Computed values

Within rev-vdW-DF2, Ge4SiC3 (Pmm2) (at 4 GPa) is found to have a mean atomic volume of 15.6 A^3/atom.
Within DFT-r2SCAN, TaV2C2 (C2/m) is found to have a mean atomic volume of 11.1 A^3/atom.
Mg2Hg2Se3Te (R3m) was studied in MACE-MPA-0 (machine-learned potential), where its mean atomic volume equals 30.9 A^3/atom.
Within DFT-r2SCAN, Cu2FeInSe4 (P-4m2) is found to have a mean atomic volume of 22.8 A^3/atom.
L12 VPd3 (+4.5% uniaxial strain along [001]) was studied in PET-OMat-S (machine-learned potential), where its mean atomic volume equals 15.0 A^3/atom. In the lab, unstrained VPd3 (I4/mmm) shows a volume of 14.34 Å³/atom (diffraction).
TiSi4C5 (I-4) (+1.2% biaxial strain in the (001) plane) was studied in PET-MAD-S 1.6 (machine-learned potential), where its mean atomic volume equals 11.0 A^3/atom.
La2Co2AlC (Immm) was studied in DFT-r2SCAN, where its mean atomic volume equals 19.2 A^3/atom.
Zr2HfGeO8 (P-1) (2 + 2 superlattice) was studied in DFT-PBEsol, where its mean atomic volume equals 10.9 A^3/atom.
Within AM05, In2Al (P4/mmm) is found to have a mean atomic volume of 23.5 A^3/atom.
Within r2SCAN+rVV10, RbLi2PaBr8 (C2/m) is found to have a mean atomic volume of 37.0 A^3/atom.
Within DFT-r2SCAN, ZrNiCuIn (F-43m) is found to have a mean atomic volume of 15.8 A^3/atom.
MgAl2O4 spinel (-1.6% biaxial strain in the (111) plane) was studied in MS-B86bl, where its mean atomic volume equals 9.4 A^3/atom. Experiment gives unstrained MgAl2O4 (Fd-3m) a volume of 9.42 Å³/atom (diffraction).
ScIn2Te2S2 (Cm) was studied in PET-OMAD-S (machine-learned potential), where its mean atomic volume equals 26.0 A^3/atom.
Within DFT-PBEsol, SrZn2Ag3 (P6/mmm) is found to have a mean atomic volume of 19.7 A^3/atom.
Within DFT-r2SCAN, Ag3HfF7 (Cm) (-2.4% uniaxial strain along [100]) is found to have a mean atomic volume of 14.2 A^3/atom.
Within r2SCAN+rVV10, Rb2TeS2 (Cmc2_1) is found to have a mean atomic volume of 31.7 A^3/atom.
Within SCAN+rVV10, CaAl2Si2O8 (P-3) is found to have a mean atomic volume of 12.7 A^3/atom. In the lab, CaAl2Si2O8 (P-1) shows a volume of 12.87 Å³/atom (diffraction).
AlB2-type YB2 was studied in rVV10, where its mean atomic volume equals 12.2 A^3/atom. As measured, it has a volume of 12.12 Å³/atom (diffraction).
Within r2SCAN+rVV10, Cs2PbBr3F (Immm) is found to have a mean atomic volume of 37.5 A^3/atom.
Within DFT-r2SCAN, Ca5Co2N6 (C2/c) is found to have a mean atomic volume of 14.3 A^3/atom.
Within EAM (force field), Fe5Co2Pt (R3m) (+3% biaxial strain in the (0001) plane) is found to have a mean atomic volume of 12.0 A^3/atom.
Cr2CoNi (Pmmm) was studied in DFT-r2SCAN, where its mean atomic volume equals 11.7 A^3/atom.
Within r2SCAN+rVV10, BiCuSe (Pnma) is found to have a mean atomic volume of 25.8 A^3/atom.
Within r2SCAN+U, CrO(SO4) (C2/c) is found to have a mean atomic volume of 11.1 A^3/atom.
WAg2Cu (I4/mmm) was studied in DFT-r2SCAN, where its mean atomic volume equals 15.3 A^3/atom.
Within DFT-PBEsol, HfRhPdCu (Pmmm) is found to have a mean atomic volume of 14.6 A^3/atom.
Within PET-MAD-S 1.6 (machine-learned potential), AlGa3Se6 (Cm) is found to have a mean atomic volume of 27.9 A^3/atom.
Within DFT-PBEsol, ScNb2Ru3 (P4/mmm) is found to have a mean atomic volume of 15.6 A^3/atom.
MoSTe (Cm) (+3% uniaxial strain along [010]) was studied in rVV10, where its mean atomic volume equals 23.2 A^3/atom.
rock-salt NbC (Fm-3m) was studied in DFT-r2SCAN, where its mean atomic volume equals 11.2 A^3/atom. As measured, it has a volume of 11.16 Å³/atom (diffraction).
Within r2SCAN+U, SrFe(PO4)2 (P-1) is found to have a mean atomic volume of 13.0 A^3/atom.
Within DFT-r2SCAN, ZnHfN (P4/nmm) is found to have a mean atomic volume of 12.4 A^3/atom.